Calculated properties

Crystal; Space group; System; Functional; Remark; Result; measured
B1 KBr; -; -; r²SCAN and r²SCAN+rVV10; -; ε(0) 4.6; static permittivity = 4.9
iron tungsten oxide Fe4W2O9; Cc; -; r²SCAN+U; -; volume per atom 11.2 Å³/atom; -
silver cadmium gallium sulfide AgCd2GaS4; I-42m; -; r2SCAN meta-GGA; -; "Froehlich coupling parameter of the electron polaron 0.513; binding energy of the electron polaron 18 meV; conduction-band polaron mass 0.18 m₀; dimensionless Fröhlich hole–phonon coupling constant 1.29; polaron binding energy for holes 46 meV; effective LO phonon energy ħω_LO 35 meV"; -
calcium iron zinc nitride Ca2FeZnN; P4/mmm; -; r2SCAN meta-GGA; -; "Bader partial charge averaged over Ca sites 1.34 e; Bader partial charge averaged over Fe sites 0.18 e; Bader partial charge averaged over Zn sites -1.17 e; Bader partial charge averaged over N sites -1.70 e"; -
HgMn5Cl12; C2/m; -; r²SCAN+U+rVV10; -; "electron effective mass along a 1.9 m₀; electron effective mass along b 1.9 m₀; electron effective mass perpendicular to the ab plane 13 m₀"; -
Sc6SnSe3; P21/m; -; r2SCAN meta-GGA; -; calculated electronic band gap Eg with SOC included 0.00 eV; -
intermetallic RhPt2Cu8; C2/m; -; r2SCAN meta-GGA; -; "Rh 4d PDOS at EF (states/eV/Rh atom) 0.95; Pt 5d PDOS at EF (states/eV/Pt atom) 0.37; Cu 3d PDOS at EF (states/eV/Cu atom) 0.13"; -
CaNi4AsP2; P4/mmm; -; PBEsol+DMFT; -; "largest long-lived d-shell local moment in the paramagnetic state 0.079 Bohr magnetons; largest instantaneous d-electron local moment 0.979 Bohr magnetons; effective mass enhancement 1.304"; -
ordered Hf1.5Zr1.5In (100); Pmmm; HfZr3-terminated, with Hf2In2 beneath; r2SCAN meta-GGA; -; work function 3.97 eV; -
KH; -; H migration by the vacancy mechanism, rock-salt, charge +1; HSE06 hybrid DFT; -; Em (shortest jump, 4.00 Å) 0.43 eV; -
NaF(100) covered by AgInO2(01-12); -; -; r²SCAN+rVV10 with HSE06 band edges; -; "valence band offset (AgInO2 relative to NaF) 3.94 eV; conduction band offset (AgInO2 relative to NaF) -3.27 eV"; -
Ta3N5; Cmcm; -; HSEsol; the highest polar mode's; frequency of the q = 0 transverse optical mode 881 cm⁻¹; -
strontium indium sulfide Sr2InS4; P-1; -; r²SCAN+rVV10 shifted to the HSE06 gap; -; "direct absorption edge (α = 1 μm⁻¹) 3.62 eV; calculated E_onset − Eg 0.86 eV; direct absorption edge (α = 10 μm⁻¹) 4.17 eV; direct-transition absorption coefficient α(589 nm) 0.00 per μm; ideal solar cell efficiency η (thickness L = 0.5 μm, direct absorption) 3.1 %"; -
C8H8CuN6O4; P21/c; -; r²SCAN+rVV10 shifted to the HSE06 gap; -; "static index of refraction (electronic only) 1.87; ε_inf 3.49; refractive index n (λ = 589 nm) 1.96; double refraction at long wavelengths 0.428; birefringence at 589 nm 0.475; direct absorption edge (α = 1 μm⁻¹) 2.79 eV"; -
Na12Nb4O15(O2); Cm; -; HSE06 hybrid DFT; -; volume per atom 12.3 Å³/atom; -
NbNi2Cu; I4/mmm; -; r2SCAN meta-GGA; -; volume per atom 12.4 Å³/atom; -
Sr3Co(CN)3; P6_3/m; -; r²SCAN with spin–orbit coupling; The undoped crystal's own electrons and holes change the coefficient by 10 μV/K or more up to 10¹⁸ per cm³ at 900 K, and the second set's often at heavier doping and lower temperature too. Those values hang on the gap, and on giving electrons and holes the same relaxation time. r2SCAN usually makes a gap too narrow. HSE06 gives these bands a gap of 1.68 eV; undoped Seebeck coefficient at 900 K -459 uV/K; -
BaAgBiSe3; P21/m; -; r²SCAN+rVV10 and r²SCAN; -; "frequency of the most intense IR-active phonon 102 cm⁻¹; infrared intensity IIR of the strongest IR-active phonon 472 km/mol; total infrared intensity 1679 km/mol; highest longitudinal-optic (LO) polar mode frequency 181 cm⁻¹"; -
sodium cerium selenide Na5CeSe4; Immm; -; r²SCAN+rVV10; -; "hull distance 55 meV atom⁻¹; energy of cohesion 3.56 eV per atom; ρ 3.41 g/cm3"; -
MgAl2C2; P-3m1; temperature: 300; Boltzmann equation in PET-MAD, on a structure that the potential relaxed and DFT didn't; -; "average lattice thermal conductivity at 300 K from the Boltzmann transport equation with a machine-learned potential 20.51 W/mK; lattice thermal conductivity (LTC) along the highest-LTC direction, MLFF-based BTE, 300 K 22.37 W/mK; min. principal κL (300 K, BTE, MLIP) 16.78 W/mK; anisotropy factor κ_lat(max)/κ_lat(min) at T = 300 K from the BTE with MLIP force constants 1.33; κL,avg (300 K, isotopically pure, BTE, MLIP) 21.10 W/mK; mean relative phonon linewidth at 300 K (BTE, machine-learning potential) 1.36 %"; -
ordered PaSn2.5Ge0.5; P4/mmm; -; r2SCAN meta-GGA; -; heat of formation -0.28 eV per atom; -
intermetallic Y3FeNi; C2/m; -; DFT-LDA; -; volume per atom 20.8 Å³/atom; -
MnNi3Se2S2; Cmm2; -; SevenNet-l3i5 (machine-learned potential); -; heat of formation -0.42 eV per atom; -
Fr2LiMn3F12; R-3; -; r²SCAN+U; -; volume per atom 15.7 Å³/atom; -